Calculated properties

r²SCAN+rVV10+SOC run on Cr₂Pd (space group P4/nmm), at a pressure of 2 GPa finished: density of states within about 0.2 eV of the Fermi level = 0.897 states/eV per atom
r²SCAN run on WC-type NbN (space group P-6m2), -3% biaxial strain in the (10-10) plane finished: density of states within about 0.2 eV of the Fermi level = 0.095 states/eV per atom, Drude plasma energy (mean over directions) = 2.113 eV, resistivity times mean free path, ρλ (mean over directions) = 49.95 10⁻¹⁶ Ω m², energy relative to the unstrained cell = 48.58 meV/atom, mean in-plane stress, positive in tension = -25.13 GPa [experiment: NbN (Fm-3m): plasma energy 10.6 eV (film, ellipsometry)]
rev-vdW-DF2 run on NbRu2Pt (space group P4/mmm) finished: density of states within about 0.2 eV of the Fermi level = 0.792 states/eV per atom, mean Fermi velocity = 4.626 10⁵ m/s
PBEsol run on Au3Cu (space group I4/mmm), -2.4% biaxial strain in the (100) plane finished: density of states within about 0.2 eV of the Fermi level = 0.289 states/eV per atom, mean Fermi velocity = 10.87 10⁵ m/s, energy relative to the unstrained cell = 4.095 meV/atom, mean in-plane stress, positive in tension = -2.119 GPa
r²SCAN run on ScTe (scandium monotelluride) (space group P6₃/mmc), +0.75% isotropic strain within the (101̄0) plane finished: density of states within about 0.2 eV of the Fermi level = 0.604 states/eV per atom, energy relative to the unstrained cell = 0.913 meV/atom, mean in-plane stress, positive in tension = 0.775 GPa
HSE06 run on Hf₃Co₂Au₃ (space group P6̄2m) finished: density of states within about 0.2 eV of the Fermi level = 0.442 states/eV per atom
WC run on L12 PtNi₃ (space group Pm3̄m) finished: density of states within about 0.2 eV of the Fermi level = 1.614 states/eV per atom, mean Fermi velocity = 2.580 10⁵ m/s, spin polarisation near the Fermi level = -63.81 %, largest spin moment on one atom = 0.671 μB
SOGGA11 run on Ce₃Ni₂B₂N₃ (space group I4/mmm) finished: density of states within about 0.2 eV of the Fermi level = 1.076 states/eV per atom
r²SCAN run on CoPt5 (space group P4/mmm) finished: density of states within about 0.2 eV of the Fermi level = 1.123 states/eV per atom, spin polarisation near the Fermi level = -27.08 %, largest spin moment on one atom = 2.251 μB
r²SCAN+SOC run on Co₂Si (dicobalt silicide) (space group P6̄2m) finished: density of states within about 0.2 eV of the Fermi level = 0.235 states/eV per atom, largest spin moment on one atom = 1.374 μB, largest orbital moment on one atom, in size = 0.044 μB
HSE06 run on TaTiSi2 (space group Pmn21), on the lattice of ZrTiSi2 finished: density of states within about 0.2 eV of the Fermi level = 0.416 states/eV per atom
PBEsol run on V₄N₃ (space group I4/mmm), lattice fixed to that of Nb₄N₃ finished: density of states within about 0.2 eV of the Fermi level = 0.972 states/eV per atom